{"compound": "LaOI", "space_group": "P4/nmm, tetragonal", "experimental value": "band gap 4.82 eV (powder, diffuse reflectance)", "method": "HSE06 hybrid DFT", "calculated band gap [eV]": 4.70}
{"compound": "La2WO6", "space_group": "P2/c", "method": "r2SCAN meta-GGA", "calculated band gap [eV]": 3.63}
{"compound": "Zn3Se2Br2", "space_group": "P-4m2", "method": "HSE06 hybrid DFT", "calculated band gap [eV]": 3.15}
{"compound": "KZrSe2F", "space_group": "P2_1/m, monoclinic", "method": "HSE06 hybrid DFT", "calculated band gap [eV]": 1.93}
{"compound": "zinc-blende AlAs", "space_group": "F-43m, cubic", "system": "-0.8% equibiaxial strain in (110)", "experimental value": "unstrained AlAs (zincblende, F-43m): band gap 2.15 eV (300 K, indirect)", "method": "GW (G0W0@PBE)", "calculated band gap [eV]": 1.95}
{"compound": "KMn4As3", "space_group": "P4/mmm", "method": "HSE06 hybrid DFT", "calculated band gap [eV]": 1.21}
{"compound": "cassiterite (SnO2)", "experimental value": "band gap 3.5 eV (approximate)", "method": "DFT-LDA", "calculated band gap [eV]": 1.12}
{"compound": "LiTiO2", "space_group": "I4_1/a, tetragonal", "method": "r²SCAN+U", "calculated band gap [eV]": 0.82}